Au3SbS3 in R3c, rhombohedral, keeping the Ag3SbS3 lattice
functional: GGA-PBE
calculated band gap: 0.99 eV

Mg4PBr5 (10-10) surface in P-62m, hexagonal, 13.6 Å thick film
functional: PBE0@PBE
calculated band gap: 3.93 eV

InAl2P3 in I-4m2, on the lattice of GaAl2P3
functional: GGA-PBE
calculated band gap: 1.46 eV

UFeSi in Pnma, orthorhombic
functional: r2SCAN meta-GGA
calculated band gap: 0.00 eV

cubic Li3Bi
functional: GW (G0W0@PBE)
calculated band gap: 0.94 eV
lab value: band gap = 0.7 eV (thermal gap)

LiPb2F5 in I41/a
functional: HSE06 hybrid DFT
calculated band gap: 5.31 eV

ordered NbS0.5Te0.5Se, two-dimensional crystal
functional: HSE03
calculated band gap: 0.00 eV

Be2SeI2 in I-4m2, tetragonal
functional: HSE06 hybrid DFT
calculated band gap: 3.47 eV

antiperovskite K3AuO, -1% isotropic strain within the (001) plane
functional: PBE0@PBE
calculated band gap: 2.57 eV

corundum-type Mg4Ta2O9 in P-3c1, trigonal, start: r²SCAN
functional: GW (G0W0@r2SCAN)
calculated band gap: 6.94 eV

cubic diamond (C), uniaxially strained by -0.8% along [001]
functional: GW (G0W0@PBE)
calculated band gap: 5.27 eV
lab value: unstrained C (diamond, Fd-3m): band gap = 5.47 eV (300 K)

Li5NdB16O28 in P1, triclinic
functional: r2SCAN meta-GGA
remark: 4f levels left out
calculated band gap: 5.55 eV

Hg3GeSeS4 in P1, triclinic
functional: r2SCAN meta-GGA
calculated band gap: 1.22 eV

WSSe in P-3m1, trigonal, two-dimensional crystal, 1 ML
functional: HSE06@PBE
calculated band gap: 2.37 eV
lab value: WSSe (P3m1): optical gap = 1.84 eV (film, 1 layer, photoluminescence band centre)

GaAl2N3 in I4/mmm, tetragonal, -1.5% isotropic strain within the (100) plane
functional: GGA-PBE
calculated band gap: 2.55 eV
lab value: GaAl2N3 (alloy, P63mc): band gap = 4.87 eV (film, optical transmittance and reflectance)

HfOS in P213
functional: HSE06 hybrid DFT
calculated band gap: 3.99 eV

Ca2Ni in P-3m1, trigonal
functional: r2SCAN meta-GGA
calculated band gap: 0.00 eV

Li3Ir in Fm-3m, cubic
functional: r2SCAN meta-GGA
calculated band gap: 0.00 eV

β-HGaO2 in Pmn2_1, orthorhombic
functional: HSE06 hybrid DFT
calculated band gap: 5.27 eV
lab value: HGaO2 (Pnma): band gap = 4.9 eV (nanostructure, UV-vis absorption)

Al2GaP2As in I-4m2, tetragonal
functional: r2SCAN meta-GGA
calculated band gap: 1.86 eV

LiBeP in P4/nmm
functional: GW (G0W0@PBE)
calculated band gap: 1.90 eV

B4AsN3 in P-43m, cubic
functional: HSE06@PBE
calculated band gap: 1.59 eV

β-FeB in Pnma, spins alternating (010) planes
functional: PW91
calculated band gap: 0.00 eV
lab value: FeB (Pnma): band gap = 0 eV (a metal, no gap)

CsDyCdSe3 in Cmcm, orthorhombic
functional: r2SCAN meta-GGA
remark: 4f levels left out
calculated band gap: 2.67 eV
lab value: band gap = 2.51 eV (single crystal, (001) face)

LiMnO in I4/mmm, tetragonal
functional: GGA-PBE
calculated band gap: 0.00 eV

antifluorite Rb2S in Fm-3m, cubic, uniaxially strained by +2.25% along [001]
functional: PW91
calculated band gap: 2.03 eV

Ba3Be2Si2O9 in C2
functional: r2SCAN meta-GGA
calculated band gap: 3.86 eV

ZnSc2O4 spinel
functional: HSE06 hybrid DFT
calculated band gap: 4.88 eV

beta-Ca2SiO4
functional: DD-r2SCANH
calculated band gap: 8.47 eV

half-Heusler YNiSb
functional: GW (G0W0@PBE)
calculated band gap: 0.88 eV

ordered In0.5Al0.5P in P-4m2, tetragonal, uniaxially strained by -3.6% along [100]
functional: GGA-PBEsol
calculated band gap: 1.17 eV
lab value: In0.5Al0.5P (zincblende random alloy, F-43m): smallest direct gap = 2.6 eV (film, low-temperature optical absorption)

TaNbCN in P3m1, trigonal, -2.4% isotropic strain within the (10-10) plane
functional: revPBE
calculated band gap: 0.00 eV